DFT-HSE06 run on ThNF (thorium nitride fluoride) in R-3m, #166 finished: calculated band gap = 3.27 eV [expt.: band gap = 3.0 eV (approximate experimental value)]